Crystal & Symmetry & System & experiment & Theory & Lowest zone-centre optic mode frequency (negative when imaginary) [cm⁻¹] & Directionally averaged linear coefficient of thermal expansion (CTE) at 300 K [ppm/K] & Grüneisen constant γ at 300 K & Cp(300 K) [J/(mol K)] & Entropy (298.15 K) [J/(mol K)] \\
\hline
HfSSe & Pnma, orthorhombic & - & - & PBEsol & 61.32 & 9.466 & 1.244 & 70.56 & 100.14 \\
Sc5GaN6 & P2/m, monoclinic & - & - & PBEsol & 98.72 & 9.087 & 1.985 & 233.6 & 201.8 \\
C54 RuAl2 & - & under an applied pressure of 4 GPa & RuAl2 (orthorhombic TiSi2 type, Fddd) at ambient pressure: heat capacity = 62.01 J/(mol K) (ceramic, 300 K, laser flash) & PBEsol & 139.1 & 7.219 & 1.624 & 64.29 & 63.12 \\
IrAsTe & P2_13, cubic & - & - & r2SCAN & 104.7 & 6.301 & 1.485 & 70.68 & 92.97 \\